| formula | unit-cell volume [Å³], measured |
|---|---|
| VP (P63/mmc, Z = 2, powder X-ray diffraction) | 54.47 |
| C6H16O3N2Cl2 (P21, 58 atoms per cell, 293 K, diffraction) | 509.6 |
| FePt (CuAu type (L1_0), P4/mmm, 2 atoms per cell, primitive tetragonal cell, c/a = 1.369) | 27.52 |
| U3Sb4 (Th3P4 type, I-43d, Z = 4) | 756.6 |
| CeMgPd (P-62m, 9 atoms per cell, diffraction) | 209.2 |
| RhSi (B20, P213, 8 atoms per cell) | 102 |
| SrPd2Ge2 (ThCr2Si2 type, I4/mmm, 10 atoms per cell, X-ray powder diffraction) | 197.4 |
| AgGaTe2 (chalcopyrite, I-42d, 16 atoms per cell, 298 K) | 474.8 |
| Y5Si3 (P63/mcm, 16 atoms per cell) | 385.4 |
| NaNbO3 (Pmmn, 80 atoms per cell, diffraction) | 972.2 |
| KAl3H6S2O14 (R-3m, hexagonal axes, Z = 3, diffraction) | 735 |
| LaRu4P12 (Im-3, Z = 2, powder) | 523.7 |
| In2Ag (γ, CuAl2 type (C16), I4/mcm, 12 atoms per cell) | 264.3 |
| PuSe (Fm-3m, Z = 4, 300 K) | 192.6 |
| Pr2Be2GeO7 (P-421m, 24 atoms per cell, diffraction) | 284.9 |
| GeTe (rhombohedrally distorted NaCl type, R3m, hexagonal axes, 6 atoms per cell) | 161.2 |
| K2ThF6 (β1, hexagonal, P-62m, 9 atoms per cell) | 142.4 |
| C6H3N2 (P21/c, 44 atoms per cell, 150 K, diffraction) | 496.7 |
| LiH5C4O6 (P21, Z = 2, 120 K, diffraction) | 299.5 |
| ThC (NaCl type, Fm-3m, Z = 4) | 151 |
| ZrN (fcc, Fm-3m, Z = 4) | 97.34 |
| TiPbO3 (P4mm, 5 atoms per cell, 298 K, diffraction) | 63.09 |
| K2FeNiC6N6 (Fm-3m, Z = 4, diffraction) | 988 |
| V (bcc, Im-3m, 2 atoms per cell, 293 K) | 27.74 |
| V2O3 (cubic bixbyite, Ia-3, 80 atoms per cell, 4 K, neutron powder diffraction) | 825.9 |
| Na2CdSn (P63/mmc, 8 atoms per cell, X-ray diffraction) | 218 |
| BiAsO4 (I41/a, Z = 4, X-ray powder diffraction) | 302.3 |
| AuSe (P63/mmc, Z = 2, diffraction) | 79.23 |
| LiH (fcc, Fm-3m, Z = 4, 298 K) | 68.57 |
| BaPdF4 (KBrF4 type, I4/mcm, Z = 4) | 411.3 |
| CdPo (sphalerite, F-43m, 8 atoms per cell, 298 K) | 296.1 |
| Sm3Ni6Ga2 (Im-3m, Z = 4) | 723.7 |